First-principles data

[HSE06+D3] triclinic C10H8BCl2N2 (P-1): calculated direct band gap = 0.399 eV
[MN15-L] Cd2BeSeTe2 (Imm2): calculated direct band gap = 1.381 eV
[HISS] monoclinic Ag1 O3 Ta1 (C2/m), biaxial ε_∥ = +0.8%, (010) plane: calculated direct band gap = 3.962 eV
[vdW-DF-C09] orthorhombic As1 Ga6 P4 Sb1 (C222): calculated direct band gap = 0.712 eV
[TASK] rhombohedral Cl6 Pt1 Sr1 (R-3m), in the SrPtBr6 lattice: calculated direct band gap = 2.437 eV
[HSE] trigonal Mg2 Pb1 Se1 Te2 (P3m1), at 2 GPa: calculated direct band gap = 1.562 eV
[rVV10] triclinic Bi3 Br4 S4 Sb1 (P1), biaxial ε_∥ = +1.2%, (100) plane: calculated direct band gap = 1.496 eV
[HSE] rhombohedral Ge3 Si5 (R3m), +1.6% [0001] uniaxial strain, lateral dimensions fixed: calculated direct band gap = 1.522 eV, strain energy per atom = 3.159 meV per atom, axial stress under uniaxial loading (tensile positive) = 2.968 GPa
[LDA] rhombohedral Al1 As3 In3 P1 (R3m), [1-100] axis strained uniaxially by -1.5% (remark: doubtful: the gap is so narrow that the bands may be crossed or inverted): calculated direct band gap = 0.136 eV
[HSE] orthorhombic Al1 In4 P5 (Imm2), in the In4AlAs5 lattice: calculated direct band gap = 1.160 eV [experiment: Al0.2In0.8P (P63mc): band gap = 1.8 eV (nanostructure, 300 K, broad cathodoluminescence peak assigned to the shell)]
[HSE] orthorhombic In1 S1 (Pnnm), [001] axis strained uniaxially by +1%: calculated direct band gap = 2.653 eV, harmonic mean of the directional hole effective masses = 0.692 mₑ, strain energy per atom = 0.559 meV per atom, axial stress under uniaxial loading (tensile positive) = 0.652 GPa [experiment: unstrained In1 S1 (orthorhombic, Pnnm): smallest direct gap = 2.58 eV (single crystal, 10 K, optical absorption)]
[HISS+SOC] monoclinic Au2 Lu1 O6 Sc1 (P2/m): calculated direct band gap = 2.746 eV
[DD-RSH-CAM] monoclinic Br1 Cl1 Ge1 (C2/m): calculated direct band gap = 4.166 eV
[GW (G0W0@r2SCAN)] PbBrI (Pnma): calculated direct band gap = 3.664 eV
[HSE] orthorhombic Cl1 H1 In1 (Immm), in the InHBr lattice: calculated direct band gap = 2.681 eV
[CAM-B3LYP] rhombohedral Ag1 I3 (R-3m), at 3 GPa: calculated direct band gap = 3.091 eV